Simulation summary

* YIr2 [No. 194]: r2SCAN energy above the convex hull 0.0 meV atom⁻¹, atomisation energy per atom 6.99 eV atom⁻¹, D(EF) 0.23 per eV per atom, γ_bare 1.59 mJ/(mol K²), ρ_calc 14.71 g/cm^3, formation energy per atom including spin-orbit coupling -0.876 eV atom⁻¹ [experiment: YIr2 (Fd-3m): formation enthalpy -178 kJ/mol (by direct-synthesis calorimetry)]
* ZrRh3B [Pm-3m]: r2SCAN energy above the convex hull 36 meV atom⁻¹, atomisation energy per atom 6.44 eV atom⁻¹, D(EF) 0.017 per eV per atom, γ_bare 0.20 mJ/(mol K²), ρ_calc 9.82 g/cm^3
* GdAu [No. 63]: r2SCAN energy above the convex hull 0.0 meV atom⁻¹, atomisation energy per atom 4.61 eV atom⁻¹, D(EF) 0.62 per eV per atom, γ_bare 2.92 mJ/(mol K²), ρ_calc 12.02 g/cm^3, formation energy per atom including spin-orbit coupling -0.917 eV atom⁻¹
* Ca2RuNbO6 [No. 11]: r2SCAN energy above the convex hull 28 meV atom⁻¹, atomisation energy per atom 6.07 eV atom⁻¹, D(EF) 0.08 per eV per atom, γ_bare 1.9 mJ/(mol K²), ρ_calc 5.22 g/cm^3